[r2SCAN meta-GGA] Bi2IrMgO6 (P21/c): elastic constant (C46) = 1.5 GPa
[r2SCAN+rVV10] I4KOTa (C2): volume = 32.3 Å³ per atom
[r2SCAN+rVV10] Ba2ScAg3Bi4 (P-4m2): volume = 29.6 Å³ per atom
[r2SCAN meta-GGA] Hg3La (P63/mmc): reflectance (450 nm) = 44 %, reflectance (550 nm) = 50 %, reflectance (633 nm) = 64 %, reflectance (650 nm) = 66 %
[r2SCAN+rVV10] AlInSrTe4 (P4/nbm), at 300 K: frequency below which heat is carried (50%) = 31 cm-1, frequency below which heat is carried (90%) = 73 cm-1
[r2SCAN meta-GGA] CrTa2Ti (P4/mmm): unscreened plasma energy of free electrons = 5.81 eV, least unscreened plasma energy over polarisations = 4.29 eV, lowest plasmon = 20.21 eV, sunlight absorbed by an opaque piece = 39 %, daylight through a 10 nm film = 21 %, width of hyperbolic range = 0.00 eV
[r2SCAN+rVV10] AlF7Tl4 (C2/m): electron density of states mass = 1.9 m_e, effective density of conduction states at 300 K = 6.7e+19 per cm³, distance to the next conduction band = 0.11 eV, hole mass = 2.7 m_e, hole density of states mass = 7.9 m_e, effective density of valence states at 300 K = 5.6e+20 per cm³
[r2SCAN+U] Cu3O12Ti4Y (Im-3): nearest neighbours (Ti–O) = 1.96 Å, nearest neighbours (Cu–O) = 2.01 Å, nearest neighbours (Y–O) = 2.56 Å
[rVV10] Nb4S3Se5 (P3m1), +2.4% uniaxial strain along [1-100]: density of states within about 0.4 eV of the Fermi level = 0.751 states/eV per atom, energy relative to the unstrained cell = 4.895 meV/atom, uniaxial stress, positive in tension = 2.861 GPa
[DFT (PBEsol)] lithium tungstate (Li2WO4) (Fd-3m): lowest optical phonon at the zone centre (negative if imaginary) = 95.12 cm⁻¹, mean lattice thermal conductivity at 300 K = 1.760 W/(m K), mean lattice thermal conductivity at 300 K with a single isotope of each element = 1.772 W/(m K)
[r2SCAN meta-GGA] N2O3Zr3 (Cm): static dielectric constant = 19.3
[DFT (PBEsol)] AgAu3Cr2Ni2 (Fmmm), on the lattice of Cr2Pd2AgAu3: longitudinal speed of sound in a polycrystal = 3.698 km/s, transverse speed of sound in a polycrystal = 1.869 km/s, elastic Debye temperature = 249.7 K
[r2SCAN with HSE06 band edges] Al2Ca3O12Si3 garnet, point defect Al_Ca: emission width at 300 K (hole capture at charge 0) = 0.83 eV
[r2SCAN+U] AuF6Mn (C2/c): elastic constant (C44) = 15.7 GPa, elastic constant (C55) = 36.9 GPa, elastic constant (C66) = 7.5 GPa, elastic constant (C15) = 14.9 GPa, elastic constant (C25) = -10.4 GPa, elastic constant (C35) = 18.5 GPa
[r2SCAN+rVV10 with HSE06 band edges] K(110) (Im-3m) deposited on SiC(110) (F-43m) (remark: this method failed a lab check: a barrier's change between two metals on one substrate): electron barrier = 0.03 eV, hole barrier = 2.19 eV
[DFT (PBEsol)] Ca2Mg4PdPt3 (Amm2): bulk modulus = 76 GPa
[r2SCAN meta-GGA] C3Mo2Zr2 (C2/m): superconducting gap = 0.29 meV, gap spread = 38 %, London penetration depth = 60 nm, coherence length = 210 nm, Sommerfeld coefficient with phonon enhancement = 10 mJ/(K² mol of formula units), states of both spins at Fermi level = 0.42 per eV per atom
[r2SCAN + SOC] zinc metavanadate (ZnV2O6) (P-1): r2SCAN gap with the coupling = 2.46 eV; vs lab value: ZnV2O6 (C2/m): band gap 2.09 eV (powder, diffuse reflectance)
[r2SCAN + SOC] C8H24MnN2Se10Sn4 (I-4): magnetic anisotropy constant = -0.028 MJ/m³, magnetic anisotropy energy = -0.13 meV per magnetic atom
[r2SCAN+rVV10] cadmium metaarsenate (CdAs2O6) (P-31m), (10-11)-oriented surface: surface semilocal electron affinity = 5.43 eV, surface semilocal ionisation energy = 8.51 eV
[r2SCAN+rVV10 with HSE06 band edges] defect chalcopyrite zinc gallium telluride (I-4), point defect Te_Ga, site 2c at 0 0.5 0.25: transition level above valence band (+1/0) = 0.58 eV, transition level below conduction band (+1/0) = 1.22 eV, transition level above valence band (0/-1) = 1.03 eV, transition level below conduction band (0/-1) = 0.77 eV, transition level above valence band (-1/-2) = 1.55 eV, transition level below conduction band (-1/-2) = 0.25 eV
[r2SCAN meta-GGA] ErPPd (100) surface (Pnma), terminated by Er over Pd: work function = 2.73 eV
[r2SCAN meta-GGA] AlTa2Zr (P4mm): mean Bader charge (Zr) = 0.97 e, mean Bader charge (Ta) = -0.29 e, mean Bader charge (Al) = -0.39 e
[r2SCAN meta-GGA] BaCrO8P2 (001) surface (C2/m), terminated by a half layer of Ba over O, from the bulk band edges: surface ionization energy = 3.72 eV